At the DFT (PBEsol) level, HfZr4C5 (I4/mmm, No. 139) shows a unit cell dimension a of 3.293 angstrom and a length of lattice vector c of 23.28 angstrom.
At the hybrid DFT (HSE06) level, Cs2MnF5 (P4/mmm, No. 123) shows a unit cell dimension a of 6.474 angstrom, a length of lattice vector c of 4.269 angstrom, a ρ of 3.858 g/cm^3 and an average nearest-neighbor distance of 2.218 angstrom. When it is measured, a = 6.42, c = 4.229 Å (298 K, X-ray diffraction).
According to optB88-vdW, Na7Co2O6 (C2/c) has a unit cell dimension a of 14.670 angstrom, a cell parameter along the b axis of 5.724 angstrom, a length of lattice vector c of 10.538 angstrom and a β of 105.53 °.
At the DFT (r2SCAN) level, In4GaSb5 (R-3m, No. 166) (pressurized to 2 GPa) shows a unit cell dimension a of 4.225 angstrom, a length of lattice vector c of 51.29 angstrom, a ρ of 7.148 g/cm^3, an average nearest-neighbor distance of 2.957 angstrom, a shortest Sb–neighbor distance in the first coordination shell of 2.866 angstrom and a longest Sb–neighbour distance in the first coordination sphere of 3.031 angstrom.
At the hybrid DFT (HSE06) level, HfSn2SiO8 (Immm) shows a unit cell dimension a of 6.141 angstrom, a cell parameter along the b axis of 6.529 angstrom, a length of lattice vector c of 6.641 angstrom, a ρ of 7.134 g/cm^3, an average nearest-neighbor distance of 1.907 angstrom and a shortest interatomic distance of 1.785 angstrom.
At the r2SCAN+D3(BJ) level, an As-for-S substitution (site 5 of 6) in WVS3Te (P3m1, No. 156) (1 out of 18) shows a unit cell dimension a of 3.285 angstrom, a length of lattice vector c of 25.12 angstrom, an average bond length at the dopant site (3 nearest neighbors) of 2.425 angstrom and a volumetric strain based on volume per atom of 0.870 %.
At the r2SCAN+D3(BJ) level, TiNbSe (P4/nmm, No. 129) shows a unit cell dimension a of 3.349 angstrom, a length of lattice vector c of 9.750 angstrom, a ρ of 6.676 g/cm^3 and an average nearest-neighbor distance of 2.644 angstrom.
According to DFT (r2SCAN), a Ca-for-Sn substitution in NiAs-type IrSn (P63/mmc, No. 194) (Ca doping level: 2.78%) has a unit cell dimension a of 3.991 angstrom, a length of lattice vector c of 5.652 angstrom, an average bond length at the dopant site (6 nearest neighbors) of 2.875 angstrom and a volumetric strain based on volume per atom of 0.423 %.
At the rVV10 level, Ti2InC MAX phase shows a unit cell dimension a of 3.160 angstrom and a length of lattice vector c of 14.219 angstrom. Measurements on it find a = 3.13, c = 14.06 Å (MAX phase).
At the hybrid DFT (HSE06) level, In substituting for Cu in CuPN2 (I-42d) (25% In) shows a unit cell dimension a of 4.757 angstrom, a length of lattice vector c of 7.489 angstrom, an average bond length at the dopant site (4 nearest neighbors) of 2.433 angstrom and a volumetric strain based on volume per atom of 10.63 %.
According to DFT (r2SCAN), a Zr-for-Ti substitution (site 2 of 2) in Ti3C2N (C2/m, No. 12) (1 out of 15) has a unit cell dimension a of 5.292 angstrom, a cell parameter along the b axis of 9.179 angstrom, a length of lattice vector c of 3.055 angstrom, an average bond length at the dopant site (6 nearest neighbors) of 2.223 angstrom and a volumetric strain based on volume per atom of 2.104 %.
According to DFT (r2SCAN), SrGa2Te4 (Cccm, No. 66) has a unit cell dimension a of 6.774 angstrom, a cell parameter along the b axis of 11.79 angstrom, a length of lattice vector c of 11.85 angstrom, a ρ of 5.173 g/cm^3 and an average nearest-neighbor distance of 2.756 angstrom. As measured, it has a = 6.74, b = 11.621, c = 11.634 Å (diffraction, on the paper's own axes).
At the DFT (r2SCAN) level, CaPd4Sn2 (I4/mcm, No. 140) shows a unit cell dimension a of 7.955 angstrom, a length of lattice vector c of 8.661 angstrom, a ρ of 8.523 g/cm^3, an average nearest-neighbor distance of 2.732 angstrom and a shortest interatomic distance of 2.665 angstrom.
According to DFT (r2SCAN), Cu2Sb-type manganese aluminum germanide has a unit cell dimension a of 3.859 angstrom and a length of lattice vector c of 5.975 angstrom. Measurements on MnAlGe (P4/nmm) find a = 3.914, c = 5.933 Å (Cu2Sb type).
According to DFT (PBEsol), Ba3SrHf4O12 (Amm2, No. 38) (+3.6% biaxial strain parallel to (001)) has a unit cell dimension a of 8.547 angstrom, a cell parameter along the b axis of 8.550 angstrom, a length of lattice vector c of 8.148 angstrom, a ρ of 7.839 g/cm^3, an average nearest-neighbor distance of 2.243 angstrom and a shortest O–neighbor distance in the first coordination shell of 2.044 angstrom.
At the DFT (r2SCAN) level, NaAgMnTe2 (Cm, No. 8) (pressurized to 1.5 GPa) shows a unit cell dimension a of 7.778 angstrom, a cell parameter along the b axis of 4.498 angstrom, a length of lattice vector c of 7.525 angstrom, a ρ of 5.564 g/cm^3, an average nearest-neighbor distance of 2.828 angstrom and a shortest Mn–neighbor distance in the first coordination shell of 2.725 angstrom.
At the DFT (r2SCAN) level, cesium tetrachlorocuprate (Cs2CuCl4) (Pnma, No. 62) shows a unit cell dimension a of 9.820 angstrom, a cell parameter along the b axis of 7.623 angstrom and a length of lattice vector c of 12.352 angstrom. Experimentally, it has a = 9.65, b = 7.48, c = 12.35 Å (orthorhombic, 0.3 K, Pnma setting, quoted from earlier diffraction work, on the paper's own axes).
According to DFT (r2SCAN), Sc2HfNiCu2Al3 (Amm2) (+3.6% biaxial strain in the (001) plane) has a unit cell dimension a of 3.790 angstrom, a cell parameter along the b axis of 12.17 angstrom, a length of lattice vector c of 6.540 angstrom, a ρ of 5.891 g/cm^3, an average nearest-neighbor distance of 2.581 angstrom and a shortest Ni–neighbor distance in the first coordination shell of 2.482 angstrom.
At the DFT (r2SCAN) level, NiPd3InBi (P3m1) shows a unit cell dimension a of 4.580 angstrom, a length of lattice vector c of 5.608 angstrom, a ρ of 11.44 g/cm^3 and an average nearest-neighbor distance of 2.692 angstrom.
At the DFT (PBEsol) level, Ge substituting for Ga (site 1 of 2) in AgGa2Se4 (I-4) (1 in 10) shows a unit cell dimension a of 5.589 angstrom, a length of lattice vector c of 10.80 angstrom, an average bond length at the dopant site (4 nearest neighbors) of 2.397 angstrom and a volumetric strain based on volume per atom of 0.348 %.
According to DFT (r2SCAN), a Pb-for-In substitution in silver indium selenide (AgInSe2) (R-3m, No. 166) (1 out of 7) has a unit cell dimension a of 4.004 angstrom, a length of lattice vector c of 19.71 angstrom, an average bond length at the dopant site (6 nearest neighbors) of 3.005 angstrom and a volumetric strain based on volume per atom of 1.050 %.
According to hybrid DFT (HSE06), GaAlSb2 (P3m1) has a unit cell dimension a of 4.341 angstrom, a length of lattice vector c of 7.146 angstrom, a ρ of 4.845 g/cm^3, an average nearest-neighbor distance of 2.662 angstrom, a shortest Al–neighbor distance in the first coordination shell of 2.662 angstrom and a longest Al–neighbour distance in the first coordination sphere of 2.682 angstrom.
At the hybrid DFT (HSE06) level, HfSiO4 (I41/amd) (-0.5% uniaxial strain along [001]) shows a unit cell dimension a of 6.570 angstrom, a length of lattice vector c of 5.917 angstrom, a ρ of 7.038 g/cm^3, an average nearest-neighbor distance of 1.702 angstrom, a longest Hf–neighbour distance in the first coordination sphere of 2.241 angstrom and an average lateral strain of 0.151 %. In experiments on unstrained HfSiO4 (hafnon, I41/amd), a = 6.57, c = 5.96 Å. In experiments on unstrained HfSiO4 (zircon type (hafnon), I41/amd), the density is 6.95 g/cm³ (synthetic).
At the r2SCAN+D3(BJ) level, InGa3Te3S (P3m1) (+2% biaxial strain in the (0001) plane) shows a unit cell dimension a of 4.107 angstrom, a length of lattice vector c of 16.58 angstrom, a ρ of 5.066 g/cm^3, an average nearest-neighbor distance of 2.583 angstrom, a shortest S–neighbor distance in the first coordination shell of 2.580 angstrom and a longest S–neighbour distance in the first coordination sphere of 2.580 angstrom.